DFT results

| compound | space group | system | theory | result | measured |
|---|---|---|---|---|---|
| tetragonal TaVRu$_2$ | P4/mmm, #123 | - | MACE-MPA-0 (machine-learned potential) | single-crystal elastic constant C44 68.58 GPa; ν$_{VRH}$ 0.352; polycrystalline longitudinal sound velocity 5.158 km s⁻¹; aggregate shear-wave velocity V$_S$ 2.467 km s⁻¹; Debye temperature derived from elastic moduli 335.6 K | - |
| Ba₂HFBr₂ | P4̄m2 | - | PET-MAD-S 1.6 (machine-learned potential) | single-crystal elastic constant C44 19.11 GPa; ν$_{VRH}$ 0.277; polycrystalline longitudinal sound velocity 3.511 km s⁻¹; aggregate shear-wave velocity V$_S$ 1.952 km s⁻¹; Debye temperature derived from elastic moduli 220.1 K | - |
| Au2In2BiSb | P-4m2 | - | PET-OMat-S (machine-learned potential) | single-crystal elastic constant C44 6.19 GPa; ν$_{VRH}$ 0.439; polycrystalline longitudinal sound velocity 2.683 km s⁻¹; aggregate shear-wave velocity V$_S$ 0.886 km s⁻¹; Debye temperature derived from elastic moduli 100.5 K | - |
| quartz (silicon(IV) oxide) | P3$_2$21, #154 | at 3 GPa | PET-OMAD-S (machine-learned potential) | single-crystal elastic constant C44 54.93 GPa; ν$_{VRH}$ 0.173; polycrystalline longitudinal sound velocity 5.972 km s⁻¹; aggregate shear-wave velocity V$_S$ 3.754 km s⁻¹; Debye temperature derived from elastic moduli 538.8 K | SiO2 (P3121) at ambient pressure: transverse speed of sound 4.09 km/s (295 K, Voigt-Reuss-Hill average of measured elastic constants); SiO2 (alpha-quartz, P3121) at ambient pressure: Debye temperature 572 K (single crystal, 298 K, from elastic constants); SiO2 (quartz, P3121) at ambient pressure: longitudinal speed of sound 5900 m/s; SiO2 (trigonal, P3121) at ambient pressure: Poisson's ratio 0.082 (293 K, polycrystal average from single-crystal data); SiO2 (α-quartz, P3121) at ambient pressure: C44 58.2 GPa (single crystal, constant electric field) |
| tetragonal Mg$_3$TaAu$_4$ | P4/mmm, #123 | - | MACE-MPA-0 (machine-learned potential) | single-crystal elastic constant C44 63.34 GPa; ν$_{VRH}$ 0.344; polycrystalline longitudinal sound velocity 3.430 km s⁻¹; aggregate shear-wave velocity V$_S$ 1.671 km s⁻¹; Debye temperature derived from elastic moduli 214.5 K | - |
| tetragonal Ta$_3$NbV$_2$C$_6$ | P4mm, #99 | - | PET-OMat-S (machine-learned potential) | single-crystal elastic constant C44 143.0 GPa; ν$_{VRH}$ 0.254; polycrystalline longitudinal sound velocity 7.134 km s⁻¹; aggregate shear-wave velocity V$_S$ 4.098 km s⁻¹; Debye temperature derived from elastic moduli 615.8 K | - |
| K2ThBr6 | P-31m | - | PET-OMat-S+D3(BJ) (machine-learned potential) | single-crystal elastic constant C44 2.02 GPa; highest phonon frequency at q = 0 for the cell used in the calculation 175.0 cm^-1; ν$_{VRH}$ 0.323 | - |
| rhombohedral potassium antimony hexafluoride | R$\bar{3}$, #148 | - | SevenNet-l3i5 (machine-learned potential) | single-crystal elastic constant C44 5.54 GPa; ν$_{VRH}$ 0.322; polycrystalline longitudinal sound velocity 2.460 km s⁻¹; aggregate shear-wave velocity V$_S$ 1.260 km s⁻¹; Debye temperature derived from elastic moduli 165.0 K | - |
| trigonal Ti$_3$Al$_3$CN$_5$ | P3m1, #156 | - | MACE-MPA-0 (machine-learned potential) | single-crystal elastic constant C44 127.9 GPa; ν$_{VRH}$ 0.251; polycrystalline longitudinal sound velocity 9.487 km s⁻¹; aggregate shear-wave velocity V$_S$ 5.469 km s⁻¹; Debye temperature derived from elastic moduli 860.8 K | - |
| rhombohedral CsCrSe$_2$ | R3m, #160 | - | HSE06 | single-crystal elastic constant C44 24.11 GPa; highest spin magnetic moment among all atomic sites 3.247 μB; ν$_{VRH}$ 0.243; polycrystalline longitudinal sound velocity 3.913 km s⁻¹; aggregate shear-wave velocity V$_S$ 2.279 km s⁻¹; Debye temperature derived from elastic moduli 252.9 K | - |
| In4AsSb3 | I-42m | - | PBEsol | single-crystal elastic constant C44 28.38 GPa; ν$_{VRH}$ 0.295; empirical-model Hv 3.266 GPa; polycrystalline longitudinal sound velocity 3.625 km s⁻¹; aggregate shear-wave velocity V$_S$ 1.954 km s⁻¹; Debye temperature derived from elastic moduli 202.6 K | - |
| trigonal YGeTaO$_6$ | P$\bar{3}$1c, #163 | on the lattice of YTiTaO6 | SevenNet-l3i5 (machine-learned potential) | single-crystal elastic constant C44 65.44 GPa; ν$_{VRH}$ 0.295; polycrystalline longitudinal sound velocity 6.007 km s⁻¹; aggregate shear-wave velocity V$_S$ 3.240 km s⁻¹; Debye temperature derived from elastic moduli 460.6 K | - |
| hexagonal Zr$_4$InSnN$_2$ | P$\bar{6}$m2, #187 | - | PET-OMat-S (machine-learned potential) | single-crystal elastic constant C44 76.38 GPa; ν$_{VRH}$ 0.286; polycrystalline longitudinal sound velocity 5.375 km s⁻¹; aggregate shear-wave velocity V$_S$ 2.943 km s⁻¹; Debye temperature derived from elastic moduli 375.9 K | - |
| tetragonal Zr$_2$V$_2$GeSi | P4mm, #99 | - | SevenNet-0 (machine-learned potential) | single-crystal elastic constant C44 52.27 GPa; highest phonon frequency at q = 0 for the cell used in the calculation 344.3 cm^-1; ν$_{VRH}$ 0.388 | - |
| fcc titanium | - | - | r2SCAN | single-crystal elastic constant C44 65.16 GPa; ν$_{VRH}$ 0.340; polycrystalline longitudinal sound velocity 6.003 km s⁻¹; aggregate shear-wave velocity V$_S$ 2.958 km s⁻¹; Debye temperature derived from elastic moduli 381.4 K | Ti (P63/mmc): Poisson's ratio 0.321 (293 K), longitudinal speed of sound 6260 m/s (293 K), transverse speed of sound 3.125 km/s (polycrystal, 295 K); Ti (phase not stated): Debye temperature 420 K (calorimetric, from low-temperature heat capacity) |
| tetragonal zirconium orthogermanate | I4$_1$/amd, #141 | - | MACE-MPA-0 (machine-learned potential) | single-crystal elastic constant C44 79.39 GPa; ν$_{VRH}$ 0.321; polycrystalline longitudinal sound velocity 7.503 km s⁻¹; aggregate shear-wave velocity V$_S$ 3.854 km s⁻¹; Debye temperature derived from elastic moduli 558.0 K | - |